- La3BiO4Br4 [Pmm2]: r2SCAN+rVV10 conduction-band density-of-states effective mass 1.2 m_0, effective conduction band density of states (300 K) 3.3e+19 cm⁻³, energy difference between the first and second conduction bands 0.42 eV, effective mass of holes 3.2 m_0, density of states effective mass of holes 3.3 m_0, Nv at 300 K 1.5e+20 cm⁻³
- TeO2 [P-1]: r2SCAN meta-GGA max. polar LO freq. 756 cm^-1
- RbNa2TaSe4 [I-42m], 8 GPa: r2SCAN+D3(BJ) volume 24.5 Å^3/atom
- Sr2Ga3Si [Fmmm], Sr migration by the vacancy mechanism, path: the easiest that leads in all three directions: r2SCAN on a learned potential's paths 3D migration barrier 4.05 eV
- In2Ga5AlP8 [P3m1], neutral In vacancy defect (Vac_In) (site 1 of 2), periodic cell with 48 atoms: AM05 (remark: doubtful: the moment doesn't fit the electron count, so bands are partly filled on this k-mesh) calculated maximum bandgap in the neighbourhood of the Fermi energy 0.292 eV, calculated electronic gap between occupied and empty levels 0.000 eV
- KCaAs [P4/nmm], (100) face, thickness t = 12.7 Å: DFT-LDA calculated bandgap energy 0.82 eV
- UCuAsN [P4/nmm]: r2SCAN meta-GGA total DOS at the Fermi energy calculated with SOC 0.42 per eV per atom
- Li2PbSiSe4 [Cm]: r2SCAN meta-GGA Vzz(Si) 0.36 ×10²¹ V/m², ηQ(Si) 0.20
- Cu2CdSnSTe3 [Cm], 1.5 GPa: r2SCAN meta-GGA lowest optical-branch frequency at the BZ center (negative for an imaginary mode) 45.04 cm^-1
- FeCoNiIr [Pmmm]: r2SCAN meta-GGA intraband plasma frequency 6.15 eV, root-mean-square Fermi velocity 4.61 ×10⁵ m/s, ρλ 6.82 ×10⁻¹⁶ Ω m², lowest plasma frequency ωp 6.01 eV, maximum Drude plasma frequency 6.30 eV, ρλ product along the best axis 6.41 ×10⁻¹⁶ Ω m²
- Ba2O(SO4) [C2/m]: r2SCAN meta-GGA net magnetic moment μ 0.00 Bohr magnetons per atom
- hexagonal lithium peroxide [P6_3/mmc]: r2SCAN meta-GGA (remark: without LO-TO splitting) ω_max(Γ) 835 cm^-1 [experiment: highest zone-centre phonon = 790 cm⁻¹ (powder, Raman)]
- Ca2Pt6GaB [R-3m]: r2SCAN meta-GGA unscreened intraband plasma energy 4.17 eV, lowest unscreened intraband plasma energy over electric-field directions 4.08 eV, percentage of solar radiation absorbed by an opaque slab 44 %, visible light transmittance of a 10 nm film 23 %, hyperbolic bandwidth 0.00 eV, mean interband ε″ (800–2500 nm) 24
- Na4ZnU3N8 [R-3m]: r2SCAN meta-GGA conduction-band density-of-states effective mass 3.3 m_0, effective conduction band density of states (300 K) 1.5e+20 cm⁻³, energy difference between the first and second conduction bands 0.25 eV, effective mass of holes 1.7 m_0, density of states effective mass of holes 4.3 m_0, Nv at 300 K 2.2e+20 cm⁻³
- BaCrS2 [P4/nmm]: r2SCAN meta-GGA near-Fermi-level density of states (DOS, window half-width ≈ 0.2 eV) 0.118 states/eV per atom, spin polarization ratio near the Fermi energy 100 %, maximum atom-resolved spin moment 3.307 Bohr magnetons
- BeTa2SiO8 [I-4m2], temperature: 300: Boltzmann equation in PET-MAD, on a structure that the potential relaxed and DFT didn't coherence fraction κC/κL at 300 K (MLIP, BTE) 2.81 %, MLIP-BTE ratio of four-phonon to total scattering for heat-conducting modes at T = 300 K 4.1 %, phonon mean free path at which the normalized cumulative κL reaches 0.5 (BTE with an MLFF, T = 300 K) 57.8 nm, κ_lat (a axis, 300 K, MLIP-BTE) 14.52 W/(m K), κL along b at 300 K (BTE, MLIP) 14.52 W/(m K), κL,c(300 K) from MLIP + phonon BTE 15.30 W/(m K)